Task: estimate the the RPA on two polymorphs (on PBEsol's orbitals) result for gamma-lithium metaborate.
Answer: energy above the other structure by the RPA -27 meV per atom

Task: estimate the PBEsol result for SrAl2Ge2 in P-3m1.
Answer: formation energy -0.42 eV per atom

Q: What does PBEsol give for VC2 in P6/mmm, #191 (at the lattice parameters of VB2)?
A: The density of states within about 0.2 eV of the Fermi level is 0.659 states/eV per atom, the mean Fermi velocity is 5.499 10⁵ m/s, the largest spin moment on one atom is 0.000 μB, the Drude plasma energy (mean over directions) is 8.974 eV, the Drude plasma energy (in the basal plane) is 9.036 eV and the Drude plasma energy (along c) is 8.848 eV.

Task: estimate the r2SCAN result for CdZn7S8 in P3m1, #156 (strained +3.6% in shear between [0001] and [1-100]).
Answer: static dielectric constant 8.7

Q: What does PBE give for Heusler Ru2TiSn in Fm-3m, #225?
A: The shear modulus is 108 GPa and the Young's modulus is 277 GPa.

Task: estimate the SCAN result for YCu2In in Fm-3m (on the lattice of YAg2In).
Answer: density of states within about 0.2 eV of the Fermi level 0.359 states/eV per atom and mean Fermi velocity 7.214 10⁵ m/s

Task: estimate the r2SCAN result for HoAl3C3 in P63/mmc, #194.
Answer: flatness of the equilibrium shape 1, mean surface energy of the equilibrium shape 2.18 J/m², formation energy of a 5 nm particle -0.237 eV per atom and sphericity of the equilibrium shape 0.92

Task: estimate the PBEsol result for hydrophilite (calcium chloride).
Answer: volume 27.4 Å³ per atom
Experimentally, it has a volume of 28.09 Å³/atom (diffraction).